Calculated properties

| formula | symmetry | case | functional | remark | result | measured |
|---|---|---|---|---|---|---|
| Ag8TeCl6 | R-3 | - | DFT (r2SCAN) | - | energy above the hull (EAH) 31 meV per atom; atomisation energy per atom 2.71 eV/atom; D_calc 5.81 g/cc; energy of formation including the spin-orbit interaction -0.502 eV/atom | - |
| Rh8Sn | I4/mmm | - | DFT (r2SCAN) | - | unscreened free-electron (Drude) plasma energy 4.53 eV; minimum unscreened ħω_p over polarizations 4.37 eV; energy of the lowest-lying plasmon 21.83 eV; −ε1/ε2 at 633 nm 0.72; opaque-surface solar absorptance α_sol 23 %; daylight transmission at 10 nm thickness 14 % | - |
| SrMg2Ga2N4 | Cm | free carriers (electrons) | r2SCAN + SOC | - | maximum power factor per unit relaxation time (PF/τ) at 300 K 1.9 ×10¹⁰ W/(m K² s); maximum power factor per unit relaxation time (PF/τ) at 600 K 5.2 ×10¹⁰ W/(m K² s); maximum power factor per unit relaxation time (PF/τ) at 900 K 9.3 ×10¹⁰ W/(m K² s) | - |
| CdZnTe2 | R3m | As on Te's site | r2SCAN, against HSE06's band edges | - | acceptor ionisation energy (EA − EV) 0.10 eV; energy separation between the deepest defect level and the nearest band edge 0.10 eV | - |
| IrSn4 | P3121 | at 600 K | DFT (r2SCAN) | - | Λ_median of heat-carrying phonons 36 nm; median vg of heat-carrying phonons 2.1 km/s; median phonon lifetime (heat-carrying modes) 13 ps | - |
| Sr2InTaO6 | I4/m | - | r2SCAN shifted to the HSE06 gap | - | E_onset (direct absorption, α = 1/μm) 6.23 eV; calculated absorption onset energy minus bandgap 0.31 eV; E_onset (direct absorption, α = 10/μm) 6.34 eV; linear absorption coefficient (direct transitions, 589 nm) 0.00 per μm; theoretical maximum power conversion efficiency of a 0.5 μm thick solar cell from direct absorption 0.0 % | - |
| IrZn2 | I4/mmm | - | G0W0@r2SCAN | - | excited-electron lifetime at 2 eV from one-shot GW 8.1 fs; electron IMFP at 2 eV (G0W0) 7.5 nm; electron IMFP at 5 eV (G0W0) 3.1 nm; hot-hole lifetime at 2 eV (G0W0) 6.7 fs; hole IMFP at 2 eV (G0W0) 2.1 nm | - |
| Au2SnBi | R3m | - | r2SCAN+rVV10 | - | density of states at the Fermi level 0.43 per eV per atom | - |
| LiZrPtGa | F-43m | (001) biaxial strain, ε = +1.5% | PET-MAD-S 1.6 (machine-learned potential) | - | energy relative to the unstrained structure 2.001 meV per atom; avg. in-plane stress (+ = tension) 1.454 GPa | - |
| HfAu9 | C2/m | - | DFT (r2SCAN) | metallic, and in good metals electrons carry most of the heat | Pugh ratio (K/G) 5.33; compressional wave velocity 3.26 km/s; shear wave velocity 1.26 km/s; average speed of sound 1.43 km/s; characteristic Debye temperature Θ 164 K; κ_min 0.47 W m⁻¹ K⁻¹ | - |
| Ti3GeO8 | C222 | N-for-O substitution (N_{O}), Wyckoff site 4g, x = 0, y = 0.2, z = 0 | r2SCAN with HSE06 band edges | further charges may be stable | emission linewidth at 300 K for electron capture by the 0 charge state 0.68 eV | - |
| cubic K2TeCl6 | Fm-3m | - | r2SCAN+rVV10 | - | valence-band separation Ev1 − Ev2 1.02 eV | - |
| CaFe2(CO3)4 | P-1 | - | r2SCAN+U | - | formation energy ΔEcp relative to the most competing phases 5 meV per atom | - |
| Ga0.3125In0.6875As/In0.875Ga0.125As0.5P0.5 heterojunction, pseudomorphic on Ga0.3125In0.6875As(001) | - | - | HSE06 + SOC | - | conduction band discontinuity ΔEc (positive if higher in the second layer) 0.192 eV; valence band discontinuity ΔEv (positive if higher in the first layer) 0.183 eV; calculated Eg(first layer) 0.457 eV; calculated Eg(second layer) 0.833 eV | - |
| MgNi3Sn3 | R-3 | - | DFT (r2SCAN) | - | Fermi-level DOS including spin-orbit effects 0.33 per eV per atom | - |
| ZnN6 | C2 | Cl substituting for Zn, 12.5% Cl | DFT (r2SCAN) | doubtful: a label or description may not fit the structure that was computed | average of the 4 shortest interatomic distances from the doping site 2.339 Å | - |
| Pd9Bi2Te | P4/mmm | - | DFT (r2SCAN) | - | unscreened free-electron (Drude) plasma energy 3.52 eV; energy of the lowest-lying plasmon 13.47 eV; −ε1/ε2 at 633 nm 0.14; opaque-surface solar absorptance α_sol 39 %; daylight transmission at 10 nm thickness 16 %; hyperbolic window width 0.00 eV | - |
| PdPt3Si4 | Pm | - | DFT (r2SCAN) | - | occupation n_4d per Pd atom 9.2; palladium 4d band centre (filled states only, Fermi level at zero) -4.79 eV; occupation n_5d per Pt atom 8.9; platinum 5d band centre (filled states only, Fermi level at zero) -5.09 eV; occupation n_3p per Si atom 2.7; silicon 3p band centre (filled states only, Fermi level at zero) -5.11 eV | - |
| Cu2MoO4 | Fddd | holes | r2SCAN + SOC | - | thermopower S with 1e+18 carriers/cm³ at 600 K 646 uV/K; thermopower S with 1e+19 carriers/cm³ at 600 K 448 uV/K; thermopower S with 1e+20 carriers/cm³ at 600 K 254 uV/K; thermopower S with 1e+21 carriers/cm³ at 600 K 90 uV/K | - |
| Na6OTe2 | P-3m1 | - | DFT (r2SCAN) | - | static k value 11.3 | - |
| La4Ru3C5 | C2/m | - | DFT (r2SCAN) | - | absorptive part ε2 of the interband dielectric function averaged from 800 to 2500 nm 28 | - |
| Ba2GdInSe5 | Cmc2_1 | - | r2SCAN0 | - | calculated Eg (direct) 3.03 eV | band gap = 2.24 eV (diffuse reflectance) |
| FrCaAsO4 | P2_1/m | - | hybrid DFT (HSE06) | - | calculated E_gap 5.45 eV | - |
| Sc5PS5 | C2/m | - | DFT (r2SCAN) | - | density of states at the Fermi level 0.30 per eV per atom | - |
| Mn3InC | Pm-3m | - | DFT (r2SCAN) | - | G-modulus 69.0 GPa; Young's modulus 172 GPa; Poisson's ratio 0.25; D_calc 7.10 g/cc; modulus of hydrostatic compression 114 GPa; universal elastic anisotropy index 0.16 | - |
| Cs2KInBr6 | P2_1/c | - | r2SCAN+rVV10 | - | Pugh ratio (K/G) 3.59; compressional wave velocity 2.49 km/s; shear wave velocity 1.12 km/s; average speed of sound 1.27 km/s; characteristic Debye temperature Θ 113 K; κ_min 0.24 W m⁻¹ K⁻¹ | - |
| C16H12Ca3N2O16 | P-1 | - | r2SCAN + SOC | - | magnitude of the valence-band spin splitting 0.00 meV; k-linear spin-splitting coefficient of the valence band 0.00 eV Å; conduction-band spin splitting 0.00 meV; spin-splitting coefficient αCB 0.00 eV Å | - |
| C20H12F4N2 | P2_1/c | - | r2SCAN+rVV10 shifted to the HSE06 gap | - | calculated absorption onset energy minus bandgap 0.35 eV; E_onset (direct absorption, α = 10/μm) 3.12 eV; linear absorption coefficient (direct transitions, 589 nm) 0.00 per μm | - |
| LaBiSe3 | Pnma | - | r2SCAN+rVV10 shifted to the HSE06 gap | - | calculated absorption onset energy minus bandgap 0.30 eV; E_onset (direct absorption, α = 10/μm) 2.34 eV; linear absorption coefficient (direct transitions, 589 nm) 1.3 per μm; theoretical maximum power conversion efficiency of a 0.5 μm thick solar cell from direct absorption 20.9 % | - |
| PdPtF6 | R-3 | - | r2SCAN shifted to the HSE06 gap | - | RI (long-wavelength limit) 1.90; ε_inf 3.59; refractive index at a wavelength of 589 nm 1.97; long-wavelength birefringence 0.054; birefringence (λ = 589 nm) 0.066; Abbe value 16 | - |
| TaNb2Mn | Immm | on the lattice of HfNb2Mn | MACE-MPA-0 (machine-learned potential) | - | wavenumber of the lowest-lying optical phonon at the Brillouin zone centre (negative if imaginary) 112.8 1/cm | - |
| HfMoCr | Imma | - | DFT (r2SCAN) | metallic, and in good metals electrons carry most of the heat | Pugh ratio (K/G) 2.50; compressional wave velocity 4.67 km/s; shear wave velocity 2.39 km/s; average speed of sound 2.67 km/s; characteristic Debye temperature Θ 311 K; κ_min 0.80 W m⁻¹ K⁻¹ | - |